First-principles data

crystal  space group  case  method  remark  result  expt.
Al4PAsSb2  P3m1  -  AM05  -  harmonic average of the effective mass of holes over crystal directions 0.262 m_0  -
tetragonal GaIrScTi  P4mm  -  r2SCAN  -  shortest Ti–Ir bond length 2.62 Å; shortest Ti–Ga bond length 2.73 Å; shortest Sc–Ir bond length 2.89 Å  -
cubic ordered ZnTe0.25Se0.75  P-43m  free holes  r2SCAN+SOC  -  Seebeck coefficient S at T = 300 K and doping concentration 1e+18 cm⁻³ 484 μV/K; Seebeck coefficient S at T = 300 K and doping concentration 1e+19 cm⁻³ 289 μV/K; Seebeck coefficient S at T = 300 K and doping concentration 1e+20 cm⁻³ 120 μV/K; Seebeck coefficient S at T = 300 K and doping concentration 1e+21 cm⁻³ 39 μV/K  -
Mo0.65Zr0.35S2  R3m  random alloy  r2SCAN+rVV10  -  mixing energy 81.1 meV/atom; regular-solution interaction parameter 1.069 eV per shared site; density 4.52 g/cm^3; relative volume of mixing ΔV_mix/V_Vegard -0.9 %  -
monoclinic CN2Zr8  C2/m  (001)-oriented surface, terminated by Zr4N over C  r2SCAN  -  average surface stress (fxx + fyy)/2 (positive in tension) 1.5 N/m  -
rhombohedral InSe4Sn2  R-3m  -  optB86b-vdW  -  density 6.04 g/cm^3; ΔE vs. competing phases -4 meV/atom; total DOS at the Fermi energy 0.38 per eV per atom  -
tetragonal GeMgP2  P-4m2  -  r2SCAN  -  vibrational free energy at 50 K 47 meV/atom; vibrational free energy at 100 K 45 meV/atom; vibrational free energy at 200 K 32 meV/atom; vibrational free energy at 298 K 11 meV/atom; vibrational free energy at 600 K -96 meV/atom; vibrational free energy at 1000 K -295 meV/atom  -
AgScSbS4  Imma  -  r2SCAN  -  L* 61; a* value -5; b* 2; CIE 1976 a,b chroma 6  -
monoclinic AuMgTi2  Pm  -  r2SCAN  -  density 7.55 g/cm^3; ΔE vs. competing phases 56 meV/atom; E_coh per atom 3.97 eV per atom; total DOS at the Fermi energy 0.68 per eV per atom  -
Pt3Sn(111) on Ni2B(101) (CuAl2 structure)  -  -  r2SCAN+rVV10  -  separation work 3.48 J/m2; work of adhesion (lesser of the work of separation and twice the metal surface energy) 3.42 J/m2; θc 0 degrees; vertical distance across the interface 1.83 Å  -
tetragonal AlPt4Sc2Si3  P-4m2  -  r2SCAN  -  second-order elastic constant C11 213 GPa; second-order elastic constant C12 129 GPa; second-order elastic constant C13 161 GPa; second-order elastic constant C33 251 GPa; second-order elastic constant C44 54.3 GPa; second-order elastic constant C66 61.6 GPa  -
rhombohedral La6O12W  R-3  vacancy on the W sublattice  r2SCAN with HSE06 band edges  -  transition level ε(+4/+3) measured down from the CBM 4.56 eV; transition level ε(+3/+2) measured from the VBM 0.93 eV; transition level ε(+3/+2) measured down from the CBM 3.64 eV; transition level ε(+2/-1) measured from the VBM 1.52 eV; transition level ε(+2/-1) measured down from the CBM 3.05 eV  -
Cs2PaS3  Cmcm  -  r2SCAN+rVV10  -  average electron effective mass 28.00 m_0  -
La5Fe2B6  R-3m  -  r2SCAN  metallic, and in good metals electrons carry most of the heat  K/G 1.09; longitudinal sound velocity 4.52 km/s; sound velocity vT (shear mode) 2.91 km/s; average speed of sound 3.19 km/s; TD 366 K; minimum lattice contribution to the thermal conductivity 0.85 W/mK  -
orthorhombic Ru2Si3  -  -  r2SCAN+SOC  The undoped crystal's own electrons and holes change the coefficient by 10 μV/K or more up to 10¹⁸ per cm³ at 900 K, and the second set's often at heavier doping and lower temperature too. Those values hang on the gap, and on giving electrons and holes the same relaxation time. HSE06 gives these bands a gap of 1.08 eV  electrical conductivity per relaxation time σ/τ of the undoped material at 600 K 0.0096 ×10¹⁸ per Ω m s; electrical conductivity per relaxation time σ/τ of the undoped material at 900 K 0.13 ×10¹⁸ per Ω m s  -
SrCu3InO4  Ama2  -  PBEsol  -  average volume per atom 13.2 Å³/atom  -
trigonal O6ScTaTi  P-31c  -  r2SCAN  -  theoretical E_gap 3.41 eV  -
orthorhombic CdCu2Se4Sn  Pmm2  -  LDA  -  average volume per atom 24.0 Å³/atom  CdCu2Se4Sn (I-42m): volume = 24.26 Å³/atom (diffraction)
monoclinic O8Sr2Ti3  C2/m  n-type carriers  HSE06+SOC  -  Seebeck coefficient S at T = 600 K and doping concentration 1e+18 cm⁻³ -777 μV/K; Seebeck coefficient S at T = 600 K and doping concentration 1e+19 cm⁻³ -579 μV/K; Seebeck coefficient S at T = 600 K and doping concentration 1e+20 cm⁻³ -381 μV/K; Seebeck coefficient S at T = 600 K and doping concentration 1e+21 cm⁻³ -187 μV/K  -
orthorhombic BaCaSn  Pnma  -  r2SCANh  -  magnetic moment 0.00 μB/atom  -
tetragonal Br2Cl4NaSb  P42/m  -  r2SCAN+rVV10  -  Cl 3p-band center vs. VBM (occupied states) -1.70 eV  -
rhombohedral Li4NbO12Ta3  R3  -  r2SCAN  -  shear elastic modulus 85.7 GPa; Young's modulus E 211 GPa; ν 0.23; density 6.75 g/cm^3; bulk modulus −V(∂P/∂V) 128 GPa; universal anisotropy factor AU 0.03  -
KAg2PSeS3  Cm  -  r2SCAN  -  valence-band separation Ev1 − Ev2 0.88 eV  -
β-Al1.5Ga0.5O3/β-AlGaO3 on β-AlGaO3(010)  -  -  a dielectric-dependent hybrid+SOC  -  conduction-band edge of β-AlGaO3 above that of β-Al1.5Ga0.5O3 -0.406 eV; theoretical band gap of β-Al1.5Ga0.5O3 6.927 eV; theoretical band gap of β-AlGaO3 6.405 eV  -